Simulation summary

HSE06 + SOC predicts that conduction electrons in Sc$_2$GeO$_5$ (C2/c) has a Seebeck coefficient at 300 K (doping 1e+18 per cm³) of -451 μV/K, a Seebeck coefficient at 300 K (doping 1e+19 per cm³) of -257 μV/K and a Seebeck coefficient at 300 K (doping 1e+20 per cm³) of -96 μV/K. PET-MAD-S 1.6 (machine-learned potential) predicts that Mg$_3$Pb$_4$S$_7$ (R$\bar{3}$m) (under uniaxial strain of +1.5% in the [0001] direction) has a lowest optical phonon at the zone centre (negative if imaginary) of 29.81 cm⁻¹. r2SCAN meta-GGA gives La2GaGe2 (C2/m) an elastic constant (C44) of 69.4 GPa, an elastic constant (C55) of 32.7 GPa, an elastic constant (C66) of 34.0 GPa, an elastic constant (C15) of -14.0 GPa, an elastic constant (C25) of 5.8 GPa and an elastic constant (C35) of -6.3 GPa. r2SCAN meta-GGA gives CsCl-type HoAu a reflectance (450 nm) of 33 %, a reflectance (550 nm) of 40 %, a reflectance (633 nm) of 60 % and a reflectance (650 nm) of 64 %. HSE06 + SOC predicts that SrCaZnSbAs (Cmc2$_1$) has a undoped conductivity over relaxation time (600 K) of 0.00091 ×10¹⁸ per Ω m s and a undoped conductivity over relaxation time (900 K) of 0.025 ×10¹⁸ per Ω m s. r2SCAN + SOC gives holes in AgCd$_2$AlS$_4$ (I$\bar{4}$2m) a Seebeck coefficient at 300 K (doping 1e+18 per cm³) of 732 μV/K, a Seebeck coefficient at 300 K (doping 1e+19 per cm³) of 534 μV/K, a Seebeck coefficient at 300 K (doping 1e+20 per cm³) of 339 μV/K and a Seebeck coefficient at 300 K (doping 1e+21 per cm³) of 159 μV/K. DFT (PBEsol) gives CaRh$_2$Si$_2$ (I4/mmm) a density of states within about 0.4 eV of the Fermi level of 0.352 states/eV per atom. r2SCAN meta-GGA predicts that Ra$_3$Ga$_3$NbSi$_2$O$_{14}$ (P321) has a field gradient Vzz (Nb) of -5.89 ×10²¹ V/m², a field gradient's asymmetry (Nb) of 0.00, a quadrupole coupling size (Nb) of 45.6 MHz, a highest NQR line (Nb) of 7.59 MHz, a field gradient Vzz (Si) of -2.24 ×10²¹ V/m² and a field gradient's asymmetry (Si) of 0.00. r2SCAN meta-GGA gives a NbPtB(010) slab (Cmcm) (Pt termination above Nb) a surface energy of 2.43 J/m2. HSE06 hybrid DFT predicts that Mg$_2$InSbN$_4$ (Pmn2$_1$) has a calculated band gap of 2.29 eV. DFT-LDA predicts that Zn$_4$SeTe$_3$ (P4/mmm) has a lowest optical phonon at the zone centre (negative if imaginary) of -73.01 cm⁻¹. r2SCAN meta-GGA gives γ-silicon nitride (uniaxially strained by +4.5% along [111], zero transverse strain) a calculated smallest direct gap of 3.546 eV. Measurements on unstrained Si3N4 (Fd-3m) find a band gap of 4.85 eV (powder, soft X-ray emission and absorption).